Calculated properties

intermetallic PtRh2Cu in Cmmm
functional: MS-PBEl
remark: doubtful: it includes the strain energy of another functional's geometry
formation energy: 0.02 eV atom⁻¹

I2SSb2Se in Pm
functional: r2SCAN+rVV10
average volume per atom: 32.5 Å³ per atom

TlErS2 (thallium erbium sulfide) in R-3m, n-type carriers
functional: HSE
thermoelectric power (TEP) at 900 K with doping of 1e+18 per cubic centimetre: -709 μV K⁻¹
thermoelectric power (TEP) at 900 K with doping of 1e+19 per cubic centimetre: -510 μV K⁻¹
thermoelectric power (TEP) at 900 K with doping of 1e+20 per cubic centimetre: -314 μV K⁻¹
thermoelectric power (TEP) at 900 K with doping of 1e+21 per cubic centimetre: -134 μV K⁻¹

intermetallic CoIr5 in P4/mmm
functional: MACE-MPA-0 (machine-learned potential)
remark: without LO-TO splitting
ω_max(Γ): 223 1/cm

Li2S3ScSeY in Pm
functional: GGA-PBEsol
formation energy: -1.82 eV atom⁻¹

intermetallic PdPt4Ag4 in I4/mmm
functional: MACE-MPA-0 (machine-learned potential)
formation energy: 0.03 eV atom⁻¹

cubic scandium nitride
functional: r²SCAN
formation energy: -2.18 eV atom⁻¹
expt.: formation enthalpy = -297.9 kJ/mol, or -1.544 eV/atom (NaCl type, 298 K)

paramelaconite (Cu4O3), uniaxial strain ε = +0.75% along [100]
functional: HSE
remark: doubtful
calculated band gap Eg: 1.81 eV
expt.: Cu4O3 (I41/amd): band gap = 1.34 eV (film, UV-visible transmission)

Th2Cu in I4/mcm
functional: r²SCAN
average Th Bader charge: 0.51 e
average Cu Bader charge: -1.02 e

2H-SiC in P63mc, +6.75% shear strain between [11-20] and [1-100]
functional: GGA-PBEsol
total (electronic + ionic) dielectric constant: 10.8
expt.: unstrained SiC (4H, P63mc): static permittivity = 10

NbCuAl in Amm2
functional: r²SCAN
⟨V_Bader⟩(Nb): 16.6 Å^3
⟨V_Bader⟩(Cu): 15.9 Å^3
⟨V_Bader⟩(Al): 10.9 Å^3

La3NbO7 in Cmcm
functional: DD-RSH-CAM+SOC
calculated lowest direct bandgap: 5.504 eV

C5GeSi4 in Imm2
functional: AK13
remark: doubtful
conduction-band effective mass: 0.33 m₀

AlGa2NiPt2Zr3 in Amm2
functional: r²SCAN
Im ε_inter at ħω = 3 eV: 16
Im ε_inter at ħω = 5 eV: 12

a-ZrO2–crystalline VAlN2 interface, interfacial oxygen 7 nm⁻²
functional: r2SCAN with HSE06 band edges
remark: a learned potential made the glass; doubtful
Schottky barrier Φp: 2.942 eV

K2TcO4 (potassium technetium oxide) in C2/m
functional: r²SCAN
magnetic transition temperature from mean-field theory (MFT): 8.3 K
Weiss constant θ: -13 K
energy span of the magnon dispersion: 5.1 meV
highest magnon speed: 3.5 km s⁻¹

intermetallic HfZr2Pd9 in P4/mmm
functional: r²SCAN
Im ε_inter at ħω = 3 eV: 21
Im ε_inter at ħω = 5 eV: 8.2

Sc6Ga2C (scandium gallium carbide) in Fm-3m
functional: r²SCAN
electron population outside the atomic regions per formula unit: 0.72

Mg12Se13Te13Tl2Zn12 in R3
functional: HSEsol
calculated density: 4.80 g/cm3
energy above the lowest-energy combination of other phases: 66 meV atom⁻¹

strontium aluminum niobate in Fm-3m, titanium substituting for niobium
functional: r2SCAN with HSE06 band edges
zero-phonon line for electron capture in charge state 0: 3.74 eV
relaxation energy for electron capture in charge state 0: 0.94 eV
average phonon energy for electron capture in charge state 0: 61 meV
HR factor S, lower limit (e⁻ capture, charge state 0): 15.3
classical energy barrier to non-radiative electron capture by the defect in charge state 0: 2.08 eV
PL peak position for radiative electron capture by the 0 charge state: 2.80 eV

Wadsley–Roth Nb9O25P in I-4
functional: HSE
ion-clamped dielectric constant: 4.59
index of refraction: 2.14
optical birefringence: 0.012
normal-incidence reflectivity from ε∞: 0.132
electronic polarizability αe: 61.1 Å³ per formula unit

Ti2Rh5Si (titanium rhodium silicide) in Pbam
functional: r²SCAN
dNN(Rh–Si): 2.45 Å
dNN(Ti–Rh): 2.58 Å

calcium peroxide in Pa-3
functional: HSE06+BSE
EB of the lowest-lying direct exciton: 2.747 eV
E_opt (first bright exciton): 3.077 eV
index of refraction at 589 nm (excitons included): 1.824
expt.: CaO2 (tetragonal, I4/mmm): refractive index = 1.895 (at 589 nm)

AgZnScF6 (silver zinc scandium fluoride) in P-31c
functional: r²SCAN
electron effective mass for density of states calculations: 0.58 m₀
300 K effective density of conduction-band states NC: 1.1e+19 cm^-3
spacing of the two lowest CBs: 1.12 eV
hole eff. mass: 11 m₀
mh* (DOS): 25 m₀
Nv at 300 K: 3.1e+21 cm^-3